Computed values

Rb3TlAs2 (Ibam, no. 72); r2SCAN+rVV10; atomic volume: 36.9 Å^3/atom
Au3Sn2In (P-6m2, no. 187); GGA-PBEsol; atomic volume: 22.0 Å^3/atom
silver antimony disulfide (Pnma, no. 62); HSE; atomic volume: 23.9 Å^3/atom; vs experimental value: AgSbS2 (C2/c): volume = 23.17 Å³/atom (diffraction)
boron nitride (P-6m2, no. 187); r2SCAN+rVV10; atomic volume: 8.8 Å^3/atom; vs experimental value: BN (F-43m): volume = 5.91 Å³/atom (diffraction)
α-quartz SiO2 (P3121); rev-vdW-DF2; atomic volume: 12.4 Å^3/atom; vs experimental value: volume = 12.58 Å³/atom (diffraction)
Cs3NpS4 (Cmmm, no. 65); r2SCAN+rVV10; atomic volume: 34.5 Å^3/atom
CdZnHg2STe3 (Amm2, no. 38); HISS; atomic volume: 30.6 Å^3/atom
Nb2Re3 (C2/m, no. 12); PET-OMat-S (machine-learned potential); atomic volume: 16.2 Å^3/atom
C26H18N8O6 (P-1, no. 2); r2SCAN+rVV10; atomic volume: 9.5 Å^3/atom
SnGeSe2 (R-3m, no. 166), +2% [11-20] uniaxial strain; PET-OMat-S (machine-learned potential); atomic volume: 25.3 Å^3/atom
CaMgTa4O10 (Amm2, no. 38); GGA-PBEsol; atomic volume: 14.8 Å^3/atom
MgBeGe2P4 (I-4, no. 82), biaxial ε_∥ = -1%, (110) plane; PET-OMAD-S (machine-learned potential); atomic volume: 19.3 Å^3/atom